Calculated properties

Sc2Hf5O13 [P1], compare: mixture
functional: RPBE
GGA-RPBE atomic volume: 11.82 A^3/atom
RPBE enthalpy of formation ΔHf at 0 K: -3.252 eV atom⁻¹

Cu₂MnO₄ [#74], compare: mixture
functional: RPBE
GGA-RPBE atomic volume: 10.71 A^3/atom
RPBE enthalpy of formation ΔHf at 0 K: -0.895 eV atom⁻¹
maximum local magnetic moment (RPBE): 2.47 μB

Th2N2Te [P-3m1], compare: structure
functional: RPBE
GGA-RPBE atomic volume: 22.45 A^3/atom
RPBE enthalpy of formation ΔHf at 0 K: -1.623 eV atom⁻¹
experiment: Th2N2Te (I4/mmm): volume = 21.81 Å³/atom (diffraction)

BaAl₂Si₂ [#139], compare: structure
functional: RPBE
GGA-RPBE atomic volume: 23.63 A^3/atom
RPBE enthalpy of formation ΔHf at 0 K: -0.286 eV atom⁻¹
experiment: BaAl2Si2 (Pnma): volume = 23.12 Å³/atom (10 K, diffraction)